HSE06 + SOC predicts that n-type carriers in baddeleyite (zirconium dioxide) has a Seebeck coefficient at 900 K (doping 1e+18 per cm³) of -748 μV/K, a Seebeck coefficient at 900 K (doping 1e+19 per cm³) of -550 μV/K, a Seebeck coefficient at 900 K (doping 1e+20 per cm³) of -353 μV/K and a Seebeck coefficient at 900 K (doping 1e+21 per cm³) of -169 μV/K.
MN12-SX predicts that rhombohedral CB4Cl6O (No. 160) (at 2 GPa) has a theoretical band gap of 5.39 eV.
r2SCAN gives orthorhombic Ag3PdY2 (No. 25) a nearest neighbours (Ag–Ag) of 2.67 Å, a nearest neighbours (Pd–Ag) of 2.69 Å, a nearest neighbours (Y–Pd) of 3.01 Å and a nearest neighbours (Y–Ag) of 3.07 Å.
r2SCAN predicts that orthorhombic CuRhCoTi (No. 47) has a mean interband ε2 from 800 to 2500 nm of 29.
r2SCAN predicts that orthorhombic MnMgLa2Se5 (No. 36) has an energy above hull of 20 meV/atom, a cohesive energy of 4.65 eV/atom and a density of 5.60 g/cm³.
r2SCAN+U gives monoclinic VSr2O4 (No. 14) a gap slope with pressure of 2.6 meV/GPa, a theoretical gap slope with log volume of -0.22 eV, a theoretical least direct gap slope with log volume of -0.41 eV, a log moment slope with log volume of 0.14 and a hydrostatic bulk modulus of 86.4 GPa. In the lab, VSr2O4 (I4/mmm) shows a bulk modulus of 135 GPa (powder, Vinet fit).
r2SCAN+rVV10 gives a-Al–Si–Y–O–N (15.6 at.% Al, 11.7 at.% Si, 11.7 at.% Y, 53.6 at.% O and 7.3 at.% N) (remark: a learned potential made the glass; this method failed its lab check; its conductivities tend to be low) a Allen-Feldman thermal conductivity (100 K) of 0.432 W/(m K), a Allen-Feldman thermal conductivity (150 K) of 0.613 W/(m K), a Allen-Feldman thermal conductivity (200 K) of 0.742 W/(m K), a Allen-Feldman thermal conductivity (250 K) of 0.835 W/(m K), a Allen-Feldman thermal conductivity (400 K) of 0.990 W/(m K) and a Allen-Feldman thermal conductivity (500 K) of 1.04 W/(m K).
r2SCAN predicts that orthorhombic AlAu3Cu2 (No. 65) has a nearest neighbours (Au–Al) of 2.64 Å and a nearest neighbours (Cu–Au) of 2.67 Å.
r2SCAN gives cubic AmPuRa2O6 (No. 225) an energy above hull of 26 meV/atom, a cohesive energy of 5.68 eV/atom, a density of 9.84 g/cm³ and a formation energy with spin-orbit coupling of -3.183 eV/atom.
r2SCAN predicts that Hf4CuN2 (Cmcm) has a states at Fermi level with spin-orbit coupling of 0.36 per eV per atom and a cohesive energy with spin-orbit coupling of 6.60 eV/atom.
r2SCAN predicts that LaTiN2 (Pmmn) has a field gradient Vzz (La) of -7.02 ×10²¹ V/m², a field gradient's asymmetry (La) of 0.39, a quadrupole coupling size (La) of 35.0 MHz, a highest NQR line (La) of 7.38 MHz, a field gradient Vzz (Ti) of -3.65 ×10²¹ V/m² and a field gradient's asymmetry (Ti) of 0.58.
r2SCAN gives Pd5TlTe (P4/mmm) an absorption of a small sphere in water (400 to 700 nm) of 19 μm²/μm³ and an absorption of a small sphere in water (700 to 1350 nm) of 3.8 μm²/μm³.